DFT results

PBE gives Bi substituting for Ge (next to 3 Ge and 1 Si) in Ge2Si3 (C2/m) (1 in 12) an a of 6.888 angstrom, a unit-cell edge length b of 3.979 angstrom, a unit-cell edge length c of 16.41 angstrom, a mean distance between the dopant and its 4 nearest neighbours of 2.699 angstrom and an atomic volume change ΔΩ/Ω0 of 2.316 %.

In the lab, unstrained PbTiO3 (P4mm) shows a Debye temperature of 337 K (polycrystal, calorimetric, specific heat). PBEsol gives tetragonal perovskite lead(II) titanate (ε_biax = +0.8% in the (001) plane) a transverse elastic wave velocity in the polycrystal of 2.457 km/s and an elastic-constant Debye temperature TD of 349.3 K.

As measured, unstrained AsI3 (R-3) has a band gap of 2.08 eV (293 K, indirect, optical absorption). r2SCAN+D4 predicts that AsI3 (R-3) (+0.8% uniaxial strain along [1-100]) has a theoretical band gap of 2.35 eV.

RPBE predicts that TiNi2Pt (Fm-3m) has a DOS within ~0.2 eV of EF of 0.774 states/eV per atom and an average vF of 2.597 10⁵ m/s.

r2SCAN gives Th₃Al₂ (P4/mbm, No. 127) a formation energy of -0.26 eV atom⁻¹.

PBEsol+DMFT at 600 K with a fixed double counting, paramagnetic predicts that Co₂NbGa (Fm-3m, No. 225) (double counting: fixed, kelvin: 600) has an Eg (DMFT, paramagnetic) of 0.0 eV, a m*/m_band (DMFT) of 2.1, a linear specific-heat coefficient γ (DMFT, per f.u.) of 28.8 mJ/(mol K²), a largest long-lived local moment of the paramagnet along a single axis from dynamical mean-field theory of 0.6 Bohr magnetons and a largest unscreened (instantaneous) local moment along one axis within DMFT of 1.69 Bohr magnetons.

r2SCAN+rVV10 gives Cs₂NaLaBr₆ (cesium sodium lanthanum bromide) (I4/m, No. 87) a magnetic moment per atom of 0.00 μB per atom.

r2SCAN gives MoVC (P3m1, No. 156) a C13 of 148.8 GPa, a C33 of 481.8 GPa, a C44 of 122.6 GPa, a direction-averaged Drude plasma frequency of 5.245 eV, an intraband plasma frequency ωp (E ∥ ab) of 4.965 eV and a Drude plasma frequency for light polarized along c of 5.765 eV.

Experimentally, Au2S (Pn-3m) has a volume of 21.09 Å³/atom (diffraction). HSE06 gives Au₂S (digold sulfide) (Pn-3m, No. 224) a V/N of 24.9 Å^3/atom.

PBEsol gives Si₂GeSn (P-4m2, No. 115) (ε_biax = -0.5% in the (001) plane) an elastic-constant Debye temperature TD of 374.2 K.

VASP (PBEsol with hybrid band edges) gives CuInSe₂ grown at 900 °C with copper share 1 and anion share 1, incorporating 30% CuGaSe₂ and 10^20.4 zinc dopant atoms per cm³ a log10 of the free hole concentration p in cm⁻³ of 18.20 and a chemical-potential supersaturation of -0.366 eV.

Experimentally, ZrN (Fm-3m) has a = 4.578 Å (fcc) and a density of 7.32 g/cm³ (fcc). PBEsol predicts that rock-salt ZrN (Fm-3m) has an a of 4.555 angstrom, a calculated density of 7.398 g/cm3, an avg. NN distance rNN of 2.277 angstrom and an average distance from Zr to its 6 nearest neighbors of 2.277 angstrom.

PBE gives the (010) surface of HfZrS4 (P21/m) (3.8 Å film) a theoretical band gap of 1.82 eV.

r2SCAN+rVV10 predicts that Y₂BiO₂ (I4/mmm, No. 139) has a calculated density of 6.98 g/cm3, an E_hull (compound itself excluded from the hull) of -71 meV/atom, an energy of cohesion of 6.38 eV atom⁻¹ and a density of states at the Fermi energy of 0.12 per eV per atom.

r2SCAN+rVV10 gives LuIrIn (P-62m, No. 189) a calculated density of 13.27 g/cm3, an E_hull (compound itself excluded from the hull) of 9 meV/atom, an energy of cohesion of 5.72 eV atom⁻¹ and a density of states at the Fermi energy of 0.57 per eV per atom.

Experiment gives ScAuGe (P63mc) at ambient pressure a = 4.308 Å (Guinier powder X-ray diffraction). PBEsol predicts that ScAuGe (P6₃mc, No. 186) (P = 5 GPa) has an a of 4.267 angstrom, a unit-cell edge length c of 6.646 angstrom, a calculated density of 9.966 g/cm3, an avg. NN distance rNN of 2.629 angstrom, a d_min(Au–first shell) of 2.543 angstrom and a longest Au bond length in the first coordination shell of 2.800 angstrom.

r2SCAN gives Rb2NiO3 (Cmcm) a theoretical band gap of 0.44 eV.

r2SCAN gives CaOsSi₃ (I4mm, No. 107) a formation energy of -0.42 eV atom⁻¹.

r2SCAN predicts that ThPd₂Ge₂ (I4/mmm, No. 139) has a formation energy of -0.84 eV atom⁻¹.

r2SCAN predicts that Sr₂AgSi₃ (Fmmm, No. 69) has a formation energy of -0.53 eV atom⁻¹.

In experiments on CsAuBr3 (I4/mmm), the optical gap is 1.6 eV (distorted perovskite, optical reflectivity). PBE0 gives CsAuBr₃ perovskite (I4/mmm, No. 139) a theoretical band gap of 2.21 eV.

HSE06+D3 gives RbNbSe2 (P63/mmc) a V/N of 22.3 Å^3/atom.

PBEsol gives Rb₄Sr₂Sb₂O (I4/mmm, No. 139) a formation energy of -0.96 eV atom⁻¹.

r2SCAN+rVV10 gives Cs₂In₃As (P6/mmm, No. 191) a V/N of 39.2 Å^3/atom.

the Wannier-Mott model (on r2SCAN's masses and permittivity) gives Rb₃Sn₂O₃Br (P-3m1, No. 164) an Eb (Wannier-Mott) of 0.338 eV and an exciton radius in the hydrogenic Wannier-Mott model of 5.9 angstrom.

HSE06 with spin-orbit coupling gives Tl₂Te₃(PF₆)₂ (P1, No. 1) a HSE06+SOC band gap of 1.95 eV, a HSE06 spin splitting at the valence band maximum of 280 meV, a VBM Rashba splitting coefficient calculated with HSE06 of 1.06 eV Å, a HSE06 share of the spin texture along one axis near the VBM of 99 %, an overall weight of one spin axis in the VB-edge spin texture with the HSE06 hybrid functional of 99 % and a CBM spin splitting (HSE06) of 102 meV.

PBEsol+DMFT at 600 K, paramagnetic gives BeMnSiO₄ (Pc, No. 7) (double counting: following, kelvin: 600) a PM-phase electronic gap within DMFT of 5.1 eV, a largest long-lived local moment of the paramagnet along a single axis from dynamical mean-field theory of 4.9 Bohr magnetons and a largest unscreened (instantaneous) local moment along one axis within DMFT of 4.88 Bohr magnetons.

Experiment gives LiI (Fm-3m) a volume of 27.00 Å³/atom (diffraction). PBE gives rock-salt lithium iodide a V/N of 27.7 Å^3/atom.

r2SCAN+rVV10 gives RbMn₂CuAs₂ (P4/nmm, No. 129) a calculated density of 5.40 g/cm3 and an energy of cohesion of 3.42 eV atom⁻¹.

r2SCAN gives NbBeB (I4₁md, No. 109) a V/N of 10.1 Å^3/atom.

r2SCAN predicts that PbMg(TeO₃)₂ (P-3m1, No. 164) has a calculated density of 5.06 g/cm3 and an energy of cohesion of 3.98 eV atom⁻¹.

MACE-MPA-0+D3(BJ) (machine-learned potential) gives a sheet of rhombohedral bismuth(III) iodide (R-3, No. 148) (1 monolayer) an energy of cleavage of 0.20 J/m^2.